| formula | space group | system | method | directionally averaged κL at 300 K (BTE, r2SCAN+U) [W m⁻¹ K⁻¹] | coherence fraction κC/κL at 300 K (r2SCAN+U, BTE) [%] | measured |
|---|---|---|---|---|---|---|
| P2-NaCoO2 | P63/mmc | temperature: 300 | Boltzmann equation in r2SCAN+U | 40.00 | 0.0 | NaCoO2 (R-3m): thermal conductivity 37 W/(m K) (in the basal plane, 300 K) |